Task: estimate the r²SCAN+rVV10 shifted to the HSE06 gap result for 2H-MoS2.
Answer: n∞ 3.46, high-frequency dielectric constant 12.0, refractive index at 589 nm 4.45, static electronic birefringence 0.795, refractive-index anisotropy at 589 nm 1.852 and threshold energy for direct absorption of 1 per micrometer 2.08 eV
In experiments on it, the refractive index is 4.7 (molybdenite, at 589.3 nm), the electronic permittivity is 6.2 (single crystal, along c, oscillator fit to polarized infrared reflectance) and the size of the birefringence is 1.34 (layered, uniaxial, at 1550 nm, optically negative, spectroscopic ellipsometry).

Task: estimate the r²SCAN shifted to the HSE06 gap result for CsKPaF6 in P-31c, #163.
Answer: n∞ 1.40, high-frequency dielectric constant 1.97, refractive index at 589 nm 1.41, static electronic birefringence 0.014, refractive-index anisotropy at 589 nm 0.014 and Abbe number Vd 62

Q: What does r²SCAN+rVV10 shifted to the HSE06 gap give for CH3NH3F in R3m, #160?
A: The n∞ is 1.42, the high-frequency dielectric constant is 2.02, the refractive index at 589 nm is 1.43, the static electronic birefringence is 0.015, the refractive-index anisotropy at 589 nm is 0.015 and the Abbe number Vd is 91.

Task: estimate the r²SCAN+rVV10 shifted to the HSE06 gap result for RbNaIn2Br6 in R3, #146.
Answer: n∞ 2.02, high-frequency dielectric constant 4.06, refractive index at 589 nm 2.33, static electronic birefringence 0.066, refractive-index anisotropy at 589 nm 0.215 and threshold energy for direct absorption of 1 per micrometer 2.37 eV

Q: What does r²SCAN shifted to the HSE06 gap give for Ra4NpN5 in I4, #79?
A: The n∞ is 2.59, the high-frequency dielectric constant is 6.69, the refractive index at 589 nm is 2.87, the static electronic birefringence is 0.216, the refractive-index anisotropy at 589 nm is 0.286 and the threshold energy for direct absorption of 1 per micrometer is 2.36 eV.

Q: What does r²SCAN shifted to the HSE06 gap give for SrTi(PO4)2 in C2/m?
A: The n∞ is 1.79, the high-frequency dielectric constant is 3.19, the refractive index at 589 nm is 1.82, the static electronic birefringence is 0.062, the refractive-index anisotropy at 589 nm is 0.071 and the Abbe number Vd is 28.

Q: What does r²SCAN shifted to the HSE06 gap give for KBiO2 in C2/c?
A: The n∞ is 2.03, the high-frequency dielectric constant is 4.11, the refractive index at 589 nm is 2.11, the static electronic birefringence is 0.168, the refractive-index anisotropy at 589 nm is 0.198 and the threshold energy for direct absorption of 1 per micrometer is 3.55 eV.

Q: What does r²SCAN+rVV10 shifted to the HSE06 gap give for Fr2Cd2Te2S in C2/m?
A: The n∞ is 2.34, the high-frequency dielectric constant is 5.46, the refractive index at 589 nm is 2.57, the static electronic birefringence is 0.095, the refractive-index anisotropy at 589 nm is 0.178 and the threshold energy for direct absorption of 1 per micrometer is 2.43 eV.